tetragonal Mn2Pt9Ga intermetallic in P4/mmm
functional: r²SCAN
bulk modulus B: 231 GPa

orthorhombic In4AlP4Sb in Imm2
functional: GGA-PBEsol
bulk modulus B: 64 GPa

monoclinic Ga2Al2Te5S in Cm
functional: MACE-MPA-0+D3(BJ) (machine-learned potential)
bulk modulus B: 32 GPa

CrFe4Pd in F-43m
functional: HSE
bulk modulus B: 129 GPa

tetragonal WPd9Au2 intermetallic in I4/mmm
functional: MACE-MPA-0 (machine-learned potential)
bulk modulus B: 168 GPa

MnAl2O4 spinel in Fd-3m
functional: rev-vdW-DF2
bulk modulus B: 186 GPa
observed: bulk modulus 200 GPa (single crystal, Brillouin scattering)

HfZrIr2Co2Pb2 in P-4m2
functional: MACE-MPA-0 (machine-learned potential)
bulk modulus B: 174 GPa

trigonal CVMo in P3m1, SL with (m, n) = (1, 1)
functional: PET-MAD-S 1.6 (machine-learned potential)
bulk modulus B: 233 GPa